First-principles data

Formula & Symmetry & Case & Method & Result & expt. \\
\hline
Zn0.375Cd0.625Se/Zn0.375Cd0.625Se0.9375Te0.0625, pseudomorphic on InP(001) & - & - & HSE06 with spin–orbit coupling & conduction-band offset (Zn0.375Cd0.625Se0.9375Te0.0625 minus Zn0.375Cd0.625Se) 0.0141 eV; valence-band offset (Zn0.375Cd0.625Se minus Zn0.375Cd0.625Se0.9375Te0.0625) -0.109 eV; calculated band gap of Zn0.375Cd0.625Se 1.62 eV; calculated band gap of Zn0.375Cd0.625Se0.9375Te0.0625 1.52 eV & - \\
CaRhGa3 & No. 107 & - & DFT-r2SCAN & Ca 3d partial density of states at the Fermi level per eV per Ca atom 0.38; Rh 4d partial density of states at the Fermi level per eV per Rh atom 0.66; Ga 4s partial density of states at the Fermi level per eV per Ga atom 0.051; Ga 4p partial density of states at the Fermi level per eV per Ga atom 0.42 & - \\
tau-boride V2Co21B6 & - & - & DFT-r2SCAN & Vzz at the V nucleus 0.00 ×10²¹ V/m²; Vzz at the B nucleus 0.38 ×10²¹ V/m²; (Vxx − Vyy)/Vzz at the B site 0.00; B quadrupolar coupling constant CQ (absolute value) 0.369 MHz; highest B NQR frequency 0.184 MHz & - \\
ordered MgSn0.5Si0.5As2 & No. 82 & Si on the Sn site (Si_Sn), in the growth that favours it most & r²SCAN+rVV10 with HSE06 band edges & defect formation enthalpy with the Fermi energy at midgap 0.14 eV & - \\
YGe & No. 141 & - & DFT-r2SCAN & Im ε_inter at ħω = 0.5 eV 44; Im ε_inter at ħω = 0.75 eV 21; Im ε_inter at ħω = 1 eV 20; Im ε_inter at ħω = 1.25 eV 20; Im ε_inter at ħω = 1.5 eV 15; Im ε_inter at ħω = 2 eV 16 & - \\
SrBi2Nb2O9 & Cmc21 & on the r2SCAN structure & QSGW & calculated energy band gap 4.81 eV & band gap 3.43 eV (powder, UV-visible absorption edge) \\
BaCo2(PO4)2 & R-3 & at 600 K & r²SCAN+U & median free path ℓ of the phonons that carry heat 5.9 nm; v_median of heat-carrying phonons 2.7 km/s; κ-weighted median phonon relaxation time 2.4 ps & - \\
α-ThSi2 & - & - & DFT-r2SCAN & G-modulus 44 GPa; E-modulus 117 GPa & - \\